Computed values

hybrid DFT (HSE06) run on Cu2SiO3 [Cmc2_1] finished: net moment = 0.00 μB per atom
DFT (r2SCAN) run on Mg9InBi2 [P4/mmm], (001) surface, ending in MgBi over 2 Mg finished: work function = 3.87 eV
DFT (r2SCAN) run on TlInMo2O8 [Pnma] finished: distance to the next valence band = 0.04 eV
r²SCAN+rVV10 run on K2BiInBr6 [R3] finished: energy above hull = 71 meV/atom, cohesive energy = 2.85 eV/atom, density = 3.89 g/cm³, formation energy with spin-orbit coupling = -1.220 eV/atom
DFT (r2SCAN) run on HfTi2AuC [P4/mmm] finished: states at Fermi level with spin-orbit coupling = 0.37 per eV per atom
DFT (r2SCAN) run on La2Co3Sn5 [Ibam] finished: field gradient Vzz (La) = 2.24 ×10²¹ V/m², field gradient's asymmetry (La) = 0.13, quadrupole coupling size (La) = 11.2 MHz, highest NQR line (La) = 2.39 MHz
hybrid DFT (HSE06) run on BaAgScS3 [Pnma], Mn on Sc's site finished: transition level above valence band (0/-1) = 0.16 eV, transition level below conduction band (0/-1) = 1.73 eV
DFT (r2SCAN) run on melilite-type Ba2MgGe2O7 finished: largest shear thickness coupling k2 = 0.7 %, largest clamped film e31f = 0.16 C/m², largest harvesting figure = 0.4 GPa
r²SCAN+rVV10 with HSE06 band edges run on BiInS3 [P21/m], N on S's site, site 2e at 0.75 0.25 0.48 finished: transition level above valence band (+3/-1) = 0.53 eV, transition level below conduction band (+3/-1) = 1.44 eV
DFT (r2SCAN) run on CaAl2C2 [P-3m1] finished: mean electron mass = 0.39 electron masses
hybrid DFT (HSE06) run on YCo2Ge2 [I4/mmm] finished: energy of formation = -0.47 eV per atom
DFT (r2SCAN) run on Ba2TaNbO7 [Amm2] (remark: doubtful) finished: hole mass (harmonic mean over directions) = 1.967 m_e
DFT (r2SCAN) run on VRh4Pt3 [I4/mmm] finished: interband ε2 (3 eV) = 18, interband ε2 (5 eV) = 4.6
DFT (PBEsol) run on Lu3CuSiSe7 [P6_3] finished: energy of formation = -1.24 eV per atom
r²SCAN+rVV10 run on ZrAl3(001)/cubic TaN(100) finished: work of separation = 2.35 J/m², shortest distance across = 2.08 Å, contact potential = 1.17 eV
DFT (r2SCAN) run on Al7InO12 [Pm] finished: density = 3.662 g/cm³, mean distance to the nearest neighbour = 1.801 Å, lattice constant a = 5.453 Å, lattice constant b = 2.864 Å, β of the conventional cell = 91.36 °, mean distance from the Al site to its first shell of neighbours = 2.249 Å
r²SCAN+U run on GeV2O6 [P-1] finished: shear modulus = 70 GPa, Young's modulus = 182 GPa
DFT (r2SCAN) run on Au3Cd [Pm-3m] finished: volume = 18.0 Å³ per atom [observed: Au3Cd (P4/mmm): volume 17.46 Å³/atom (diffraction)]
DFT (r2SCAN) run on Sr8Au2P [P-1] finished: electrons outside the atoms per formula unit = 0.33
DFT (r2SCAN) run on ScWSi [Pnma] (remark: metallic, and in good metals electrons carry most of the heat) finished: bulk over shear modulus = 1.60, longitudinal sound speed = 5.93 km/s, transverse sound speed = 3.47 km/s, mean sound speed = 3.84 km/s, Debye temperature = 446 K, minimum lattice thermal conductivity = 1.1 W/(m K)
HISS run on TaPt2Si3 [Pmc21], (110) surface, 10.0 Å film finished: work function = 4.94 eV
DFT (r2SCAN) run on 4H-germanium, calculated at 600 K finished: frequency below which heat is carried (50%) = 60 cm-1, frequency below which heat is carried (90%) = 146 cm-1
DFT (PBEsol) run on Hg5SSeTe3 [R3m] finished: lowest optical phonon at the zone centre (negative if imaginary) = 14.42 cm⁻¹
DFT (r2SCAN) run on Sr3Ag3Zn8 [Immm] finished: reflectance (450 nm) = 67 %, reflectance (550 nm) = 69 %, reflectance (633 nm) = 74 %, reflectance (650 nm) = 74 %